Ca$_{4}$TiO$_{5}$ (calcium titanium oxide) [C2/m] was studied in r2SCAN+U, where its mean atomic volume equals 13 Å³/atom.
Within r2SCAN+rVV10, Cu$_{2}$SbSe$_{3}$ [C2/m] is found to have a mean atomic volume of 23 Å³/atom.
Within r2SCAN+rVV10, Cs8O3Br2 [C2/m] is found to have a mean atomic volume of 40 Å³/atom.
Zr$_{2}$TiS$_{3}$Se$_{3}$ [P3m1] was studied in r2SCAN+rVV10, where its mean atomic volume equals 23 Å³/atom.
SrIr2GaSi [P4/nmm] was studied in DFT (r2SCAN), where its mean atomic volume equals 18 Å³/atom.
Sr$_{3}$Mg$_{3}$Ag$_{8}$ intermetallic [Immm] was studied in DFT (r2SCAN), where its mean atomic volume equals 24 Å³/atom.
TiPdCuIn [F-43m] was studied in DFT (r2SCAN), where its mean atomic volume equals 16 Å³/atom.
Within DFT (r2SCAN), Mg$_{3}$In$_{3}$Sn$_{2}$ intermetallic [Pmmm] is found to have a mean atomic volume of 24 Å³/atom.
Within DFT (r2SCAN), ferroelectric orthorhombic hafnium oxide (biaxial ε$_{∥}$ = +1%, (100) plane) is found to have a mean atomic volume of 11 Å³/atom. As measured, unstrained HfO2 (P21/c) has a volume of 11.53 Å³/atom (diffraction).
wurtzite aluminum arsenide [P6$_{3}$mc] was studied in MS2, where its mean atomic volume equals 23 Å³/atom. In experiments on AlAs (F-43m), the volume is 22.67 Å³/atom (diffraction).
Within r2SCAN+U, K$_{2}$InCrF$_{6}$ (potassium indium chromium fluoride) [Pmmn] is found to have a mean atomic volume of 18 Å³/atom.
Within r2SCAN+rVV10, Cs$_{2}$YPaSe$_{4}$ (cesium yttrium protactinium selenide) [P2/m] is found to have a mean atomic volume of 32 Å³/atom.
Ti$_{3}$VC$_{4}$ (titanium vanadium carbide) [Pm$\bar{3}$m] was studied in DFT (r2SCAN), where its mean atomic volume equals 10 Å³/atom.
Within r2SCAN+U, MnGaP$_{2}$O$_{8}$ [P$\bar{1}$] is found to have a mean atomic volume of 11 Å³/atom.
La2Ir5Zn5 [Pmmm] was studied in DFT (r2SCAN), where its mean atomic volume equals 17 Å³/atom.
Ba$_{6}$LaO$_{7}$ (barium lanthanum oxide) [I4/mmm] was studied in SCAN, where its mean atomic volume equals 21 Å³/atom.
ordered In$_{0.5}$Ga$_{2.5}$BSb$_{4}$ [R3m] was studied in DFT (r2SCAN), where its mean atomic volume equals 27 Å³/atom.
Mg$_{8}$NiPd$_{5}$Cu$_{2}$ intermetallic [P2/m] was studied in DFT (r2SCAN), where its mean atomic volume equals 15 Å³/atom.
A random alloy of LuV0.25Fe0.75O3 [Pnma] was studied in r2SCAN+U, where its mean atomic volume equals 11 Å³/atom.
Ru5ZnAl6 [Immm] was studied in DFT (r2SCAN), where its mean atomic volume equals 13 Å³/atom.
Mg$_{5}$P$_{2}$Te$_{2}$ [Pbam] was studied in r2SCAN+rVV10, where its mean atomic volume equals 25 Å³/atom.
Hf$_{4}$Cd$_{4}$InB$_{6}$ (hafnium cadmium indium boride) [P3m1] was studied in DFT (r2SCAN), where its mean atomic volume equals 15 Å³/atom.
Ca4Sn3O10 [Cmce] was studied in r2SCANh, where its mean atomic volume equals 14 Å³/atom.
CsInI2 [C2/c] was studied in PET-OMat-S (machine-learned potential), where its mean atomic volume equals 55 Å³/atom.
Within r2SCAN+rVV10, Fr2PdS2 [Immm] is found to have a mean atomic volume of 30 Å³/atom.
VRhAl2 [P4/mmm] was studied in DFT (r2SCAN), where its mean atomic volume equals 14 Å³/atom.
Within WC, wurtzite mercury telluride [P6$_{3}$mc] is found to have a mean atomic volume of 35 Å³/atom. As measured, HgTe (F-43m) has a volume of 33.70 Å³/atom (diffraction).
Within DFT (r2SCAN), PmSmO2Cl2 [P4mm] is found to have a mean atomic volume of 18 Å³/atom.
Within PET-MAD-S 1.6 (machine-learned potential), B1 niobium carbide (uniaxial [111] strain of +1.5%) is found to have a mean atomic volume of 11 Å³/atom. In the lab, unstrained NbC (Fm-3m) shows a volume of 11.16 Å³/atom (diffraction).
Within CHGNet 0.3.0 (machine-learned potential), ordered Mg$_{0.5}$Zn$_{0.5}$Co$_{2}$S$_{4}$ [F$\bar{4}$3m] (biaxial ε$_{∥}$ = -2%, (111) plane) is found to have a mean atomic volume of 16 Å³/atom.
Rh$_{3}$Zn$_{2}$Sn intermetallic [P4/mmm] was studied in DFT (r2SCAN), where its mean atomic volume equals 14 Å³/atom.
EuLi$_{2}$GeSe$_{4}$ [I$\bar{4}$2m] was studied in DFT (r2SCAN), where its mean atomic volume equals 24 Å³/atom.